Calculated properties

At the GGA-PBEsol level, HfTiGe<sub>2</sub>Si<sub>2</sub> (#5) shows a density of states within about 0.2 eV of the Fermi level of 0.340 states/eV per atom, a shear modulus (Hill average) of 98.97 GPa, a Young's modulus (Hill average) of 239.2 GPa, a Drude plasma energy (mean over directions) of 5.300 eV, a resistivity times mean free path, ρλ (mean over directions) of 12.67 10⁻¹⁶ Ω m² and a Poisson's ratio (Hill average) of 0.208.
According to r2SCAN+rVV10, Cs5BiF2 (Cmcm) has a volume of 41.0 Å³ per atom.
At the r2SCAN+U level, RaCr<sub>2</sub>(P<sub>2</sub>O<sub>7</sub>)<sub>2</sub> (#2) shows an electron density of states mass of 7.9 m_e, an effective density of conduction states at 300 K of 5.5e+20 per cm³, a distance to the next conduction band of its spin of 0.05 eV, a hole mass of 12 m_e, a hole density of states mass of 14 m_e and an effective density of valence states at 300 K of 1.2e+21 per cm³.
According to HSE06 hybrid DFT, Au<sub>6</sub>Ag<sub>2</sub>Zn<sub>3</sub> (#12) has a density of states within about 0.4 eV of the Fermi level of 0.221 states/eV per atom.
According to DFT-LDA, the point defect Fe_Te in Pt₃TeSSe₄ (P3m1) (site fraction 1/4) has a density of states within about 0.4 eV of the Fermi level of 0.374 states/eV per atom, a spin polarisation near the Fermi level of -16.74 %, a net spin moment of the cell of 3.041 μB and a largest spin moment on one atom of 2.954 μB.
At the r2SCAN meta-GGA level, Mg<sub>8</sub>Ir<sub>2</sub>Sn (#71) shows a permittivity at 633 nm (ε1) of -3.3 and a permittivity at 633 nm (ε2) of 17.
At the r2SCAN meta-GGA level, CuIn<sub>5</sub>S<sub>8</sub> (#5) shows a shear modulus of 18.1 GPa, a Young's modulus of 46.4 GPa, a Poisson ratio of 0.28, a density of 4.26 g/cm³, a hydrostatic bulk modulus of 35.4 GPa and a universal anisotropy index of 1.4. Measurements on Cu0.5In2.5S4 (alloy, spinel, Fd-3m) find a density of 4.85 g/cm³ (X-ray density).
According to r2SCAN meta-GGA, Ba(BF4)2 (R-3m) has an electronic permittivity of 2.00, an ionic permittivity of 4.39, a refractive index of 1.41, a birefringence of 0.015, a reflectance below the gap of 0.029 and an electronic polarisability of 8.32 Å³ per formula unit.
According to r2SCAN+rVV10, β-germanium telluride has a formation energy of -0.02 eV per atom. When GeTe (R3m) is measured, the formation enthalpy is -32.64 kJ/mol (298 K).
According to PBE+D3, AuI (gold(I) iodide) (#138) has a calculated least direct gap of 1.65 eV.
According to HSE06 hybrid DFT, Ca<sub>2</sub>In (#139) (remark: doubtful: it includes the strain energy of another functional's geometry) has a formation energy of -0.34 eV per atom.
At the r2SCAN meta-GGA level, Cs2PbCdO4 (I-4) shows a volume of 21.8 Å³ per atom.
At the WC level, the (1 0 0) perovskite cadmium metastannate surface (11.2 Å film) shows a surface ionization energy of 6.39 eV.
According to r2SCAN meta-GGA, AmClF (#129) has a sizes of spin moments (with spin-orbit coupling, Am) of 6.12 μB.
According to r2SCAN with spin-orbit coupling, Zn<sub>2</sub>SiTe<sub>4</sub> (#121) has a spin splitting at the valence edge in r2SCAN of 0.000 meV, a linear coefficient of the valence edge's spin splitting in r2SCAN of 0.10 eV Å, a share of Rashba's pattern in the valence edge's spins in r2SCAN of 0.00 %, a spin splitting at the conduction edge in r2SCAN of 2 meV and a linear coefficient of the conduction edge's spin splitting in r2SCAN of 0.09 eV Å.
At the r2SCAN meta-GGA level, Tb(OH)<sub>2</sub>Cl (#11) shows a mean Bader basin volume (Tb) of 13.9 Å³, a mean Bader basin volume (O) of 13.1 Å³, a mean Bader basin volume (H) of 2.2 Å³ and a mean Bader basin volume (Cl) of 26.9 Å³.
According to r2SCAN+rVV10, a MoO<sub>2</sub> (101) [P4<sub>2</sub>/mnm]/SrCl<sub>2</sub> (111) [Fm-3m] junction has a shortest distance across of 2.36 Å and an interface dipole of -0.473 eV.
According to r2SCAN+rVV10, La<sub>3</sub>YSe<sub>6</sub> (#58) has a distance to the next valence band of 0.10 eV.
According to rVV10, W<sub>3</sub>MoS<sub>5</sub>Se<sub>3</sub> (#156) has a lowest optical phonon at the zone centre (negative if imaginary) of 15.42 cm⁻¹.
At the HSE06 hybrid DFT level, a fluorine-for-sulfur substitution (F<sub>S</sub>) in Cd<sub>4</sub>OS<sub>3</sub> (#31) (site 4b at 0.25 0.33 0.11) shows a transition level above valence band (+1/0) of 1.75 eV and a transition level below conduction band (+1/0) of 0.02 eV.
At the HSE06 with spin–orbit coupling level, hole-type charge carriers in Ba<sub>3</sub>Sc<sub>2</sub>O<sub>5</sub>S (#123) shows a Seebeck coefficient at 300 K (doping 1e+18 per cm³) of 568 μV/K, a Seebeck coefficient at 300 K (doping 1e+19 per cm³) of 371 μV/K, a Seebeck coefficient at 300 K (doping 1e+20 per cm³) of 186 μV/K and a Seebeck coefficient at 300 K (doping 1e+21 per cm³) of 76 μV/K.
According to r2SCAN+U, FrMn2P6O18 (C2/m) has a calculated band gap with spin-orbit coupling of 0.00 eV.
At the HSE06 hybrid DFT level, the (0 0 1) Ag<sub>2</sub>CdSiSe<sub>3</sub>S surface (#8) (outermost layer a half layer of Ag, subsurface 2 Se, from the bulk band edges) shows a surface ionization energy of 5.30 eV.
At the r2SCAN+rVV10 level, K<sub>2</sub>SnCl<sub>4</sub> (potassium tetrachlorostannate(II)) (#65) shows an energy above hull of 48 meV/atom, a cohesive energy of 3.31 eV/atom, a density of 2.37 g/cm³ and a formation energy with spin-orbit coupling of -1.794 eV/atom.
At the HSE06 hybrid DFT level, the (1 0 -1) Ba<sub>2</sub>GeTe<sub>2</sub>Se<sub>2</sub> surface (#11) (outermost layer Ba, subsurface Te, from the bulk band edges) shows a surface ionization energy of 4.43 eV.
At the HSE06 with spin–orbit coupling level, ScSbSe<sub>3</sub> (#160) shows a undoped Seebeck coefficient (c, 600 K) of 614 μV/K and a undoped Seebeck coefficient (c, 900 K) of 479 μV/K.
At the SevenNet-0 (machine-learned potential) level, ScTiMn<sub>4</sub> (#216) shows a lowest optical phonon at the zone centre (negative if imaginary) of 127.6 cm⁻¹.
According to PET-OMat-S (machine-learned potential), brunogeierite (GeFe<sub>2</sub>O<sub>4</sub>) (-3% biaxial strain in the (111) plane) has an energy relative to the unstrained cell of 15.21 meV/atom and a mean in-plane stress, positive in tension of -7.630 GPa.
According to vdW-DF3-opt2, pyrite-type osmium diselenide has a volume of 17.9 Å³ per atom. Experiment gives OsSe2 (Pa-3) a volume of 17.52 Å³/atom (diffraction).
According to r2SCAN meta-GGA, VRh3Al2 (P4/mmm) has a nearest neighbours (Rh–Al) of 2.55 Å and a nearest neighbours (V–Rh) of 2.68 Å.
At the r2SCAN meta-GGA level, Ruddlesden-Popper SrGd<sub>2</sub>Al<sub>2</sub>O<sub>7</sub> shows an electron density of states mass of 1.3 m_e, an effective density of conduction states at 300 K of 3.7e+19 per cm³, a distance to the next conduction band of its spin of 0.41 eV, a hole mass of 1.7 m_e, a hole density of states mass of 4.3 m_e and an effective density of valence states at 300 K of 2.2e+20 per cm³.
According to HSE06 hybrid DFT, Sc2ON (C2/c) has a calculated band gap of 0.00 eV.